{"formula": "Ag2AsGaO4", "sg": "P-3m1, #164", "xc": "PBEsol", "heat of formation [eV per atom]": -0.89}
{"formula": "HgCdTeS", "sg": "Pna2_1, #33", "xc": "r2SCAN+rVV10", "heat of formation [eV per atom]": -0.40}
{"formula": "Pm2RhSi3", "sg": "P6/mmm, #191", "xc": "r²SCAN", "heat of formation [eV per atom]": -0.99}
{"formula": "La8InGa2", "sg": "C2/m, #12", "xc": "r²SCAN", "heat of formation [eV per atom]": -0.34}
{"formula": "CdInAlO4", "sg": "Imma", "xc": "PBEsol", "heat of formation [eV per atom]": -1.97}
{"formula": "Ti2PdN", "sg": "P63/mmc", "xc": "r²SCAN", "heat of formation [eV per atom]": -1.24}
{"formula": "YNi3Al2", "sg": "P6/mmm, #191", "xc": "r²SCAN", "heat of formation [eV per atom]": -0.61}
{"formula": "Ni3Au2Ga2", "sg": "R-3m, #166", "xc": "BEEF-vdW", "heat of formation [eV per atom]": -0.19}
{"formula": "MgCdZnS3", "sg": "P6_3mc, #186", "xc": "MACE-MPA-0 (machine-learned potential)", "heat of formation [eV per atom]": -0.94}
{"formula": "Ti4VAu3", "sg": "P4/mmm", "xc": "r²SCAN", "heat of formation [eV per atom]": -0.34}
{"formula": "Hf4CoGa", "sg": "P4/mcc, #124", "xc": "r²SCAN", "heat of formation [eV per atom]": -0.32}
{"formula": "ScZr2Ru4Al", "sg": "R-3m, #166", "xc": "r²SCAN", "heat of formation [eV per atom]": -0.72}
{"formula": "TaPtS3Se", "sg": "P3m1, #156", "xc": "r2SCAN+SOC", "remark": "doubtful: it includes the strain energy of another functional's geometry", "heat of formation [eV per atom]": -0.75}
{"formula": "Sc3Np(BO3)4", "sg": "C2, #5", "xc": "r²SCAN", "heat of formation [eV per atom]": -3.24}
{"formula": "Sn5Si", "sg": "Pma2, #28", "xc": "r²SCAN", "heat of formation [eV per atom]": 0.06}
{"formula": "Ag2Ga2SeTe3", "sg": "C2, #5", "xc": "LAK", "remark": "doubtful: it includes the strain energy of another functional's geometry", "heat of formation [eV per atom]": -0.42}
{"formula": "Y2Ru12Si7", "sg": "P-6, #174", "xc": "r²SCAN", "heat of formation [eV per atom]": -0.61}
{"formula": "BeCdZn2S4", "sg": "R3m", "xc": "MACE-MPA-0 (machine-learned potential)", "heat of formation [eV per atom]": -0.76}
{"formula": "Hf4Zr3", "sg": "P6_3/m, #176", "xc": "r²SCAN", "heat of formation [eV per atom]": 0.01}
{"formula": "RuGa2", "sg": "P4/mmm, #123", "xc": "HSE06", "heat of formation [eV per atom]": -0.44, "experiment": "RuGa2 (Fddd): formation enthalpy -123 kJ/mol (by direct synthesis calorimetry)"}
{"formula": "hexagonal YGaO3", "sg": "P6_3cm, #185", "xc": "r2SCAN+rVV10", "heat of formation [eV per atom]": -3.06}
{"formula": "YCoGa", "sg": "P-62m, #189", "xc": "r²SCAN", "heat of formation [eV per atom]": -0.36}
{"formula": "Ni2Al2Ge", "sg": "P-3m1, #164", "xc": "MACE-MPA-0 (machine-learned potential)", "heat of formation [eV per atom]": -0.46}
{"formula": "Ca3Zn", "sg": "P-6m2, #187", "xc": "BEEF-vdW", "heat of formation [eV per atom]": -0.05}